MoWC2 [P-3m1] / DFT (PBEsol) / S(298.15 K) 69.36 J/(mol K)
L21 InCu2Dy / PBEsol, quasi-harmonic to first order, at constant pressure, with the electrons' part, if any / isobaric heat capacity Cp at 300 K (PBEsol) 100.8 J/(mol K)
chalcopyrite lithium gallium ditelluride (LiGaTe2), at 1 GPa / PET-OMAD-S (machine-learned potential) / lowest Γ-point phonon frequency excluding acoustic modes (imaginary reported as negative) 43.07 1/cm / orientation-averaged linear thermal expansion coefficient αL(300 K) 13.15 ppm/°C / Grüneisen parameter at 300 K 0.971 / heat capacity at constant pressure (300 K) 93.20 J/(mol K) / S(298.15 K) 151.04 J/(mol K); vs measured: LiGaTe2 (chalcopyrite, I-42d) at ambient pressure: linear thermal expansion coefficient 9.8 10⁻⁶/K (303 to 563 K, variable-temperature powder XRD)
B1 strontium monosulfide (SrS) / DFT (PBEsol) / orientation-averaged linear thermal expansion coefficient αL(300 K) 13.36 ppm/°C / Grüneisen parameter at 300 K 1.452 / heat capacity at constant pressure (300 K) 48.10 J/(mol K) / S(298.15 K) 67.74 J/(mol K); vs measured: linear thermal expansion coefficient 14 10⁻⁶/K (rock salt, 298 K), heat capacity 48.7 J/(mol K) (298.15 K, evaluated compilation), standard entropy 68.2 J/(mol K) (cubic, 298 K)
cubic Cs2GeF6 (caesium hexafluorogermanate) [Fm-3m] / r2SCAN+rVV10, quasi-harmonic to first order, at constant pressure / r2SCAN isobaric heat capacity at 300 K 200.7 J/(mol K)
rhombohedral TlKO2 [R-3m] / DFT (PBEsol) / lowest Γ-point phonon frequency excluding acoustic modes (imaginary reported as negative) 104.2 1/cm / orientation-averaged linear thermal expansion coefficient αL(300 K) 15.04 ppm/°C / basal-plane linear expansion coefficient α⊥ at 300 K 11.98 ppm/°C / linear thermal expansion coefficient parallel to the c axis at 300 K 21.16 ppm/°C / Grüneisen parameter at 300 K 1.557 / heat capacity at constant pressure (300 K) 90.76 J/(mol K)
hexagonal GaAuLi [P63/mmc] / PBEsol, quasi-harmonic to first order, at constant pressure, with the electrons' part, if any / isobaric heat capacity Cp at 300 K (PBEsol) 72.9 J/(mol K)
YScN2 [P3m1] / PET-OMAD-S (machine-learned potential) / lowest Γ-point phonon frequency excluding acoustic modes (imaginary reported as negative) 150.1 1/cm / orientation-averaged linear thermal expansion coefficient αL(300 K) 5.358 ppm/°C / basal-plane linear expansion coefficient α⊥ at 300 K 8.901 ppm/°C / linear thermal expansion coefficient parallel to the c axis at 300 K -1.726 ppm/°C / Grüneisen parameter at 300 K 1.038 / heat capacity at constant pressure (300 K) 79.16 J/(mol K)
orthorhombic CaAlF5 (calcium pentafluoroaluminate) [Pnma] / a learned potential, harmonic, on a structure that the potential relaxed and DFT didn't / upper-to-lower edge frequency ratio of the lowest phonon band gap (machine-learning potential, 1 if no gap) 1 / MLIP zero-point energy E_ZPE 61.6 meV per atom / S_vib (298 K, MLIP) 145.6 J/(mol K)
HgMnF6 [R-3] / harmonic phonons (r2SCAN+U, with PBE+U's Born charges) / centroid of the r2SCAN+U phonon DOS 286 1/cm / highest r2SCAN+U phonon frequency 699 1/cm / zero-point energy (r2SCAN+U) 53.2 meV per atom / vibrational heat capacity Cv at 298 K from r2SCAN+U harmonic phonons 164.8 J/(mol K)
chromium aluminium carbide MAX phase (Cr2AlC) [P63/mmc] / PBEsol, quasi-harmonic to first order, at constant pressure, with the electrons' part, if any / isobaric heat capacity Cp at 300 K (PBEsol) 78.8 J/(mol K); vs measured: heat capacity 84 J/(mol K) (ceramic, 298 K)
MgPt [P4/mmm] / r2SCAN, harmonic / edge wavenumber ratio ν_high/ν_low for the first gap in the r2SCAN lattice vibration spectrum (1 in the absence of a gap) 1.78 / zero-point energy (ZPE) calculated with r2SCAN 35.0 meV per atom / S_vib(298 K, r2SCAN) 65.4 J/(mol K)
trigonal ordered Mg0.5Zn0.5Se [P3m1] / PET-OMAD-S (machine-learned potential) / lowest Γ-point phonon frequency excluding acoustic modes (imaginary reported as negative) 47.32 1/cm / orientation-averaged linear thermal expansion coefficient αL(300 K) 5.407 ppm/°C / basal-plane linear expansion coefficient α⊥ at 300 K 7.720 ppm/°C / linear thermal expansion coefficient parallel to the c axis at 300 K 0.780 ppm/°C / Grüneisen parameter at 300 K 0.537 / heat capacity at constant pressure (300 K) 46.82 J/(mol K)
triclinic LiCu5BeBF16 [P1] / PET-OMat, harmonic, on a structure that the potential relaxed and DFT didn't / upper-to-lower edge frequency ratio of the lowest phonon band gap (machine-learning potential, 1 if no gap) 1.13 / MLIP zero-point energy E_ZPE 58.5 meV per atom / S_vib (298 K, MLIP) 569 J/(mol K)
rhombohedral TlBiSe2 (thallium bismuth diselenide) [R-3m] / PET-OMAD-S (machine-learned potential) / lowest Γ-point phonon frequency excluding acoustic modes (imaginary reported as negative) 44.84 1/cm / orientation-averaged linear thermal expansion coefficient αL(300 K) 20.51 ppm/°C / Grüneisen parameter at 300 K 1.669 / heat capacity at constant pressure (300 K) 101.24 J/(mol K) / S(298.15 K) 205.48 J/(mol K)
B1 lithium chloride (LiCl) / DFT (PBEsol) / orientation-averaged linear thermal expansion coefficient αL(300 K) 41.69 ppm/°C / Grüneisen parameter at 300 K 1.873 / heat capacity at constant pressure (300 K) 49.12 J/(mol K) / S(298.15 K) 57.76 J/(mol K); vs measured: linear thermal expansion coefficient 44 10⁻⁶/K (rocksalt, 293 K), Grüneisen parameter 1.81 (NaCl structure, from thermal data), heat capacity 47.12 J/(mol K) (272.31 K), standard entropy 59.33 J/(mol K) (298.15 K)
Ac4PdTl12 [Im-3m] / PBEsol, quasi-harmonic to first order, at constant pressure, with the electrons' part, if any / isobaric heat capacity Cp at 300 K (PBEsol) 442 J/(mol K)
wurtzite InN [P63mc] / DFT (PBEsol) / S(298.15 K) 45.96 J/(mol K); vs measured: standard entropy 10.4 cal/(mol K) (298.15 K)
theta-CuAl2 [I4/mcm] / DFT (PBEsol) / lowest Γ-point phonon frequency excluding acoustic modes (imaginary reported as negative) 145.7 1/cm / orientation-averaged linear thermal expansion coefficient αL(300 K) 14.80 ppm/°C / basal-plane linear expansion coefficient α⊥ at 300 K 12.16 ppm/°C / linear thermal expansion coefficient parallel to the c axis at 300 K 20.07 ppm/°C / Grüneisen parameter at 300 K 1.823 / heat capacity at constant pressure (300 K) 70.92 J/(mol K); vs measured: linear thermal expansion coefficient 16.1 10⁻⁶/K, heat capacity 73.56 J/(mol K) (290 to 373 K, mean over 17-100 C)
cubic Cu3VSe4 (copper vanadium selenide) [P-43m], temperature: 300 / self-consistent phonons (a learned potential corrected by r2SCAN, on DFT's structure as the potential relaxed it when warm) / S_vib (300 K, SCPH, r2SCAN-corrected MLIP) 272.0 J/(mol K) / dynamical stabilization temperature (SCPH, r2SCAN-corrected potential) 0.0 K / anharmonicity measure σ^A at 300 K without zero-point motion (SCPH, r2SCAN-corrected potential) 0.23
nitratine (nitrate of soda) (NaNO3) [R-3c] / DFT (PBEsol) / lowest Γ-point phonon frequency excluding acoustic modes (imaginary reported as negative) 68.01 1/cm / orientation-averaged linear thermal expansion coefficient αL(300 K) 38.15 ppm/°C / Grüneisen parameter at 300 K 1.390 / heat capacity at constant pressure (300 K) 87.05 J/(mol K) / S(298.15 K) 112.70 J/(mol K); vs measured: heat capacity 92.9 J/(mol K) (298.15 K, evaluated compilation), standard entropy 27.85 cal/(mol K) (soda niter, 298.15 K)
orthorhombic CrCuBaS3 [Cmcm] / r2SCAN, quasi-harmonic to first order, at constant pressure, with the electrons' part, if any / r2SCAN isobaric heat capacity at 300 K 141.6 J/(mol K)
Hg3Tl7 [P63mc] / PBEsol, quasi-harmonic to first order, at constant pressure, with the electrons' part, if any / isobaric heat capacity Cp at 300 K (PBEsol) 261 J/(mol K)
InGa3P4 [P-4m2] / DFT (PBEsol) / lowest Γ-point phonon frequency excluding acoustic modes (imaginary reported as negative) 67.51 1/cm / orientation-averaged linear thermal expansion coefficient αL(300 K) 5.001 ppm/°C / Grüneisen parameter at 300 K 0.692 / heat capacity at constant pressure (300 K) 177.04 J/(mol K) / S(298.15 K) 222.80 J/(mol K)